DFT results

We ran GW (G0W0@LDA) on c-BN and found that its theoretical E$_{g}$ is 6.22 eV. When it is measured, the band gap is 6.4 eV (cubic).

When AlCuAg in P3m1, no. 156 is calculated with DFT-PBEsol, the D$_{calc}$ is 7.554 g/cm3, the avg. NN distance r$_{NN}$ is 2.597 Å, the a-axis length is 2.806 Å, the c-axis lattice parameter is 6.395 Å and the average nearest-neighbor distance at the 12-coordinate Ag site is 2.778 Å.

When CrCo$_{3}$I$_{8}$ in Cc, no. 9 is calculated with r2SCAN+U+rVV10, the largest local moment is 3.72 μ_B, the saturation magnetization is 0.00 T and the energy gain of the FM state over the most stable alternative spin configuration is -9 meV per magnetic atom.

When NbMnBa$_{2}$O$_{6}$ in C2/c, no. 15 is calculated with r2SCAN+U, the largest local moment is 3.39 μ_B, the saturation magnetization is 0.00 T and the energy gain of the FM state over the most stable alternative spin configuration is -7 meV per magnetic atom.

We ran PBEsol+DMFT at 600 K, paramagnetic on K<sub>6</sub>TiTe<sub>4</sub> in P6<sub>3</sub>mc, no. 186 (double counting: following, kelvin: 600) and found that its paramagnetic DFT+DMFT gap is 0.9 eV, its largest screened local moment along one axis from paramagnetic DMFT is 2.0 μ_B and its largest single-axis instantaneous local moment from dynamical mean-field theory is 2.15 μ_B.

When InLiNa$_{2}$As$_{2}$ in Ibam, no. 72 is calculated with hybrid DFT (HSE06), the theoretical minimum direct band gap is 1.26 eV.

We ran DFT-PBEsol on a FeCo(1 1 0) slab in Pm$\bar{3}$m, no. 221 (slab thickness = 9.9 Å) and found that its avg. NN distance r$_{NN}$ is 2.385 Å, its vertical distance between the film's topmost and bottommost nuclei is 7.977 Å and its smallest interatomic separation is 2.327 Å.

We ran DFT (LDA) on VTaTiC$_{2}$ in R3m, no. 160 and found that its theoretical E$_{g}$ is 0.00 eV.

We ran rev-vdW-DF2 on scheelite-type TcNaO$_{4}$ and found that its magnetic moment per atom is 0.00 μB/atom.

We ran r2SCAN+rVV10 on PbF$_{4}$ in I4/mmm, no. 139 and found that its magnetic moment per atom is 0.00 μB/atom.

We ran DFT (r2SCAN) on IrRe$_{3}$ in P6$_{3}$/mmc, no. 194 and found that its heat of formation is -0.24 eV/atom.

We ran DFT-PBEsol on rock-salt MgO (remark: without LO-TO splitting) and found that its highest optical phonon frequency at Γ is 393 cm^-1. Experiment gives it a highest zone-centre phonon of 396 cm⁻¹ (rocksalt, single crystal, 300 K, infrared spectroscopic ellipsometry).

When MoWNbSi$_{6}$ in Fmm2, no. 42 is calculated with revTPSS, the theoretical E$_{g}$ is 0.00 eV.

When wurtzite ZnS is calculated with DFT-PBEsol, the elastic stiffness c13 is 46.74 GPa, the elastic stiffness c33 is 148.0 GPa, the elastic stiffness c44 is 28.34 GPa, the Poisson's ratio (Voigt–Reuss–Hill average) is 0.312, the longitudinal wave velocity of the polycrystalline aggregate is 5.424 km/s and the speed of sound (shear waves, polycrystal) is 2.835 km/s. As measured, it has a C13 of 45 GPa (wurtzite (2H), single crystal, 298 K), a C33 of 140.8 GPa, a C44 of 28.6 GPa and a Poisson's ratio of 0.31 (single crystal). As measured, ZnS (F-43m) has a transverse speed of sound of 2.78 km/s (from the shear modulus and density). As measured, ZnS (sphalerite, F-43m) has a longitudinal speed of sound of 5.38 km/s (isotropic polycrystal average).

When GaBO3 in R-3c (on the lattice of InBO3) is calculated with PBE0@PBE, the theoretical lowest direct bandgap is 4.372 eV.

When rock-salt NbC (biaxial ε$_{∥}$ = +0.8%, (111) plane) is calculated with MEAM (force field), the min. optical phonon freq. at Γ (imag. as negative) is 522.5 cm^-1.